Computed values

HfTi2Pd4As4 (hafnium titanium palladium arsenide) (No. 6) was studied in DFT (r2SCAN), where its mean Bader charge on hafnium atoms equals 1.73 e, its mean Bader charge on titanium atoms equals 1.48 e, its mean Bader charge on palladium atoms equals -0.44 e and its mean Bader charge on arsenic atoms equals -0.73 e.

Hf4ZrS5Se5 (P3m1) was studied in rev-vdW-DF2, where its theoretical direct band gap equals 0.904 eV.

BaIn2Te4 (P4/nbm) was studied in DFT-PBEsol, where its lowest q = 0 optical phonon frequency ν_opt (minus sign if imaginary) equals 29.32 1/cm.

Within r2SCAN+rVV10, CH4N5Cl (Cc) is found to have a mean atomic volume of 11.4 Å³/atom. In the lab, CH4N5Cl (Cc) shows a volume of 12.11 Å³/atom (diffraction).

MgAs4 (magnesium arsenide) (No. 92) was studied in HSEsol, where its mean atomic volume equals 22.7 Å³/atom. Experiment gives it a volume of 22.91 Å³/atom (diffraction).

Within DFT (r2SCAN), NbN (niobium nitride) (No. 109) is found to have an E above hull of 40 meV per atom, a cohesive energy E_c of 6.91 eV/atom and a calculated density of 8.17 g/cm3. Experiment gives NbN (phase not stated) a cohesive energy of 347 kcal/mol and a density of 8470 kg/m³.

MgBaCs2I2Br4 (No. 139) was studied in r2SCAN+SOC, where its theoretical E_gap equals 4.36 eV.

LaPt2Si (lanthanum platinum silicide) (No. 63) was studied in DFT (r2SCAN), where its B_0 equals 134 GPa.

the Na-Hg-In compound Na2HgIn3 (No. 25) was studied in DFT (r2SCAN), where its mean atomic volume equals 25.4 Å³/atom.

Within DFT (r2SCAN), AgCuPS4 (I-4) is found to have a mean atomic volume of 21.6 Å³/atom.

AlAsTe (No. 198) was studied in DFT (r2SCAN), where its E above hull equals 92 meV per atom, its cohesive energy E_c equals 3.27 eV/atom, its calculated density equals 5.52 g/cm3 and its DFT+SOC formation energy equals -0.355 eV/atom.

A native Sc interstitial in rock-salt ScN (No. 225) (in the growth environment that most promotes this defect) was studied in r2SCAN with HSE06 band edges (remark: further charges may be stable), where its defect formation enthalpy with the Fermi energy at midgap equals 4.99 eV.

Within DFT (r2SCAN), InCa4GeN2 (No. 38) is found to have an imaginary part of the interband dielectric function at 3 eV of 11 and an imaginary part of the interband dielectric function at 5 eV of 5.3.

Within DFT (r2SCAN), Co17Ni12 (I-43m) is found to have a maximum local magnetic moment of 2.04 Bohr magnetons, a saturation magnetisation μ_0M_s of 1.48 T, an absolute spin polarisation at the Fermi level of 72 % and an energetic preference for ferromagnetism over the lowest-lying alternative ordering of 32 meV per magnetic atom.

Within hybrid DFT (HSE06), PbTiP2O8 (No. 15) is found to have a theoretical lowest direct bandgap of 4.25 eV, a theoretical SOC-corrected band gap of 4.22 eV and a theoretical minimum vertical band gap in the presence of SOC of 4.23 eV.

Within HSEsol, ordered Mg0.5Zn0.5Sc(110) (No. 99) (11.1 Å thick film) (remark: doubtful: it includes the strain energy of another functional's geometry) is found to have a specific surface energy of 1.15 J/m^2.

ZnBa2SeO6 (No. 225) (-1.2% equibiaxial strain in (001)) was studied in DFT (r2SCAN), where its E_strained − E_unstrained equals 1.338 meV per atom and its average in-plane stress (σ_xx + σ_yy)/2 (tensile > 0) equals -1.537 GPa.

Ca(SCN)2·4H2O (No. 154) was studied in r2SCAN+rVV10, where its electron density-of-states effective mass equals 0.81 m0, its conduction-band effective DOS at 300 K equals 1.8e+19 cm⁻³, its E_CB2 − E_CB1 equals 0.32 eV, its effective mass (holes) equals 19 m0, its m_h* (DOS) equals 15 m0 and its effective density of states at the valence band edge at 300 K equals 1.5e+21 cm⁻³.

Within r2SCAN+rVV10, BaGaAs (barium gallium arsenide) (No. 156) is found to have an energy offset between the first and second valence bands of 1.56 eV.

BaCu2SnSe3S (P1) was studied in r2SCAN + spin-orbit coupling, where its valence-band spin-splitting energy equals 4 meV, its linear spin-splitting coefficient for holes equals 0.16 eV Å, its conduction-band spin splitting Δ_c equals 0.00 meV and its conduction-band spin-splitting constant α equals 0.21 eV Å.

The (001) surface of Y2VO5 (yttrium vanadium oxide) (No. 15) (YO termination above O, from the bulk band edges) was studied in hybrid DFT (HSE06), where its CBM depth below vacuum equals 1.80 eV.

GaS (R3m) (at 600 K) was studied in r2SCAN+rVV10, where its lattice heat conductivity equals 12 W/(m K), its k_L (no isotope scattering) equals 12 W/(m K), its lattice thermal conductivity of a polycrystal with 100 nm grains equals 7.1 W/(m K), its thermal diffusivity of the lattice equals 6.3 mm²/s, its isochoric volumetric heat capacity equals 1.87 MJ/(m³ K) and its heat-capacity-weighted anharmonic linewidth-to-frequency ratio in percent equals 1.3.

Within r2SCAN + spin-orbit coupling, PbTiO3 (lead titanium oxide) (No. 14) is found to have a valence-band spin-splitting energy of 0.00 meV, a linear spin-splitting coefficient for holes of 0.00 eV Å, a conduction-band spin splitting Δ_c of 0.00 meV and a conduction-band spin-splitting constant α of 0.00 eV Å.

the V-W-Al compound V6WAl2 (No. 162) was studied in DFT (r2SCAN), where its volume scaling exponent of the magnetic moment equals 16.1 and its B equals 149 GPa.